formula, space group, theory, result, experiment
CdHgPo2, Pnma, HSE06+D3, bulk modulus in HSE06 27 GPa; shear modulus in HSE06 10 GPa; Young's modulus in HSE06 27 GPa; mean sound speed 1.21 km/s; shear modulus of the softest plane and direction 5.0 GPa, -
CeSiO4 (cerium(IV) silicate), I4_1/amd, HSE06, bulk modulus in HSE06 177 GPa; shear modulus in HSE06 66 GPa; Young's modulus in HSE06 175 GPa, "bulk modulus 171 GPa (zircon, powder, 300 K, high-pressure synchrotron XRD)"